Simulation summary

Compound & Symmetry & System & Theory & net magnetization [Bohr magnetons per atom] & measured \\
\hline
AgPd₂Cr & P4/mmm, No. 123 & external pressure of 8 GPa & PBEsol+SOC & 0.83 & - \\
TiPoO₄ & Pnc2, No. 30 & - & r2SCANh & 0.00 & - \\
CuFePb & P4/nmm & - & rVV10 & 0.79 & - \\
Pu₂UCl₈ & C2/m, No. 12 & - & r2SCAN+rVV10 & 0.73 & - \\
TiAl₂InO₆ & P6₃/m, No. 176 & - & r2SCAN+U & 0.00 & - \\
iron digermanide & I4/mcm, No. 140 & external pressure of 6 GPa & PBEsol+SOC & 0.36 & - \\
Ir₃Co₃Nb₂ & P6̄m2, No. 187 & - & r²SCAN & 0.00 & - \\
MgVI4 & R-3m & - & GGA-PBEsol & 0.50 & - \\
AlTeI & Pnma, No. 62 & - & r²SCAN & 0.00 & - \\
Cu₅U & F4̄3m, No. 216 & - & r²SCAN & 0.00 & - \\
Heusler FeCo₂Ge & Fm3̄m, No. 225 & - & revTPSS & 1.44 & saturation moment per atom 1.498 μB (polycrystal, saturation magnetization) \\
SrAs₂O₆ & P3̄1m, No. 162 & - & GGA-PBEsol & 0.00 & - \\
GaPd₅Mn & P4/mmm, No. 123 & - & r²SCAN & 0.00 & - \\
CoZnNa₂F₇ & Imma, No. 74 & - & r2SCAN+U & 0.00 & - \\
Ba₂ZnBO₃F₃ & R3m, No. 160 & - & r²SCAN & 0.00 & - \\
C22H22MnN8O6S2 & P-1 & - & r2SCAN+rVV10 & 0.08 & - \\